## Sc7Pt2Te2 (No. 44)
DFT (r2SCAN) results
average volume per atom: 22 Å³ per atom

## Ir2CuZn5 (No. 139), Pd_Ir, substituted fraction x = 1/8
DFT (PBEsol) results
electronic density of states near the Fermi level (within about 0.4 eV): 0.351 states/eV per atom

## PbFCl-type YSF
r²SCAN + spin-orbit coupling results
thermoelectric power of the undoped crystal at 900 K: -521 μV K⁻¹

## Pd3PtAg2 (No. 11)
DFT (r2SCAN) results
DOS at E_F with SOC: 0.94 per eV per atom

## TlBa2DyS5 (Cmc21)
r²SCAN+rVV10 results
average volume per atom: 27 Å³ per atom

## LiAg2IrCl8 (P2/m)
hybrid DFT (HSE06) results
calculated bandgap: 0.0 eV

## K2Sb4S7 (No. 15)
r²SCAN+rVV10 results
average volume per atom: 27 Å³ per atom
experiment: volume 27.20 Å³/atom (diffraction)

## CsSbBrF3 (P-1)
DFT (r2SCAN) results
EFG tensor eigenvalue V_zz for Cs: 0.98 ×10²¹ V/m²
asymmetry parameter of the electric field gradient at Cs: 0.58
absolute value of eQV_zz/h at the cesium nucleus: 0.081 MHz
highest zero-field quadrupole resonance frequency of the Cs nuclei: 0.017 MHz
EFG tensor eigenvalue V_zz for Sb: -31.6 ×10²¹ V/m²
asymmetry parameter of the electric field gradient at Sb: 0.19

## SrZnBiF (P4/nmm)
DFT (PBEsol) results
average volume per atom: 22 Å³ per atom

## RbLuNiO3 (No. 63)
hybrid DFT (HSE06) results
calculated direct gap E_g^dir: 3.53 eV

## ErWO4 (Cmmm)
PET-OMat-S (machine-learned potential) results
softest optical mode frequency at q = 0 (negative if unstable): -37.22 cm^-1

## TaAs (001) grown on NbP (001), fit 2
r²SCAN+rVV10 results
closest atomic contact across the interface: 2.71 Å

## cubic antiperovskite Ca3GeO (Pm-3m), Sc substituting for Ca, 1 in 24
DFT (r2SCAN) results
remark: doubtful
net spin magnetisation per cell: 0.498 μB
highest spin magnetic moment among all atomic sites: 0.264 μB

## Y2IrAl (P21/m)
DFT (r2SCAN) results
width of the hyperbolic frequency range: 0.00 eV
absorptive part ε_2 of the interband dielectric function averaged from 800 to 2500 nm: 44

## Pb2MnO4 (No. 114)
LAK results
calculated bandgap: 1.8 eV

## Na3NdSc2Te6 (No. 12), Zr_Nd
r²SCAN+rVV10 with HSE06 band edges results
N_unpaired (excluding 4f, q = +1): 0.00
N_unpaired (excluding 4f, q = 0): 1
N_unpaired (excluding 4f, q = -1): 2

## EuF2 (Fm-3m)
DFT (r2SCAN) results
remark: without LO-TO splitting
highest optical phonon frequency at Γ: 287 cm^-1

## Sc2Ru5GaB2 (No. 127)
DFT (r2SCAN) results
ΔE_f: -0.6 eV per atom

## Ta3Re4Al (No. 139), (001) surface
DFT (PBEsol) results
surface energy σ: 3.4 J/m2

## Y2Pd3AlGe4 (No. 115)
DFT (r2SCAN) results
C_abs/V of a small sphere in water (400–700 nm): 15 μm²/μm³
C_abs/V of a small sphere in water (700–1350 nm): 6.1 μm²/μm³

## CaLaCo4As4 (No. 123)
DFT (r2SCAN) results
ΔE_f: -0.7 eV per atom

## Mg3ZnO4 (No. 194), (0001) surface
r²SCAN+rVV10 results
E_vac − E_VBM: 5.2 eV

## Zn2SiSe4 (No. 121), Vac_Zn
the study of a defect (r²SCAN, against HSE06's band edges, with one trapped carrier's self-interaction removed) results
E_form (mid-gap Fermi level, growth conditions favoring the defect): 0.49 eV

## BaPt3Al5 (No. 63)
DFT (r2SCAN) results
ε′(633 nm): -8.4
ε_2 at 633 nm: 11

## BaLaAlO4 (No. 19)
DFT (r2SCAN) results
mean linear thermal expansivity at 1000 K: 12.1 ppm/°C

## ZrPt2S5Se (No. 156)
HSE06+D3(BJ) results
remark: without LO-TO splitting
highest optical phonon frequency at Γ: 370 cm^-1

## TaS2 (No. 160), pressure: 6 GPa
HSE12s results
electronic density of states near the Fermi level (within about 0.2 eV): 0.602 states/eV per atom
average Fermi velocity: 3.394 10⁵ m/s

## Cd3In3P3Se2S (No. 8), pressure: 1 GPa
SevenNet-l3i5 (machine-learned potential) results
softest optical mode frequency at q = 0 (negative if unstable): 45.28 cm^-1

## CuOsF6 (P-31c)
r²SCAN+U results
average volume per atom: 13 Å³ per atom

## AgCuAl2S4 (No. 121)
hybrid DFT (HSE06) results
ion-clamped dielectric constant: 5.28
refractive index n: 2.30
linear birefringence: 0.068
below-bandgap Fresnel reflectance: 0.155
electronic polarisability: 22.1 Å³ per formula unit

## GaP (110) covered by AlAs (110)
r²SCAN+rVV10 results
remark: this method missed its lab check
conduction band offset (AlAs relative to GaP): -0.07 eV

## Ba6As3P (P21/c)
r²SCAN+rVV10 results
K/μ: 4.36
longitudinal sound velocity v_L: 2.88 km s⁻¹
shear wave velocity: 1.21 km s⁻¹
v_m: 1.37 km s⁻¹
θ_D: 119 K
lower limit of lattice thermal conductivity: 0.25 W m⁻¹ K⁻¹